Calculated properties

| compound | space group | system | functional | result | experiment |
|---|---|---|---|---|---|
| GaTaO4 | Pbcn | - | DFT (r2SCAN) | formation energy per atom -2.7 eV atom⁻¹ | - |
| Ti3Sb | Pmmn | - | DFT (r2SCAN) | mean atomic volume 18 Å³ per atom | Ti3Sb (Pm-3n): volume = 17.76 Å³/atom (diffraction) |
| Bi4As3 | R-3m | Pb substitutional on Bi (3-fold site), on 1 of 16 sublattice sites | BEEF-vdW | density of electronic states g(E) within roughly 0.4 eV on either side of the Fermi level 0.509 states/eV per atom | - |
| Bi2Te2S | R-3m | - | r2SCAN+rVV10 | E_exfol 18.1 meV Å⁻²; exfoliation energy per atom 57 meV atom⁻¹; monolayer E_vac − E_VBM 5.67 eV | - |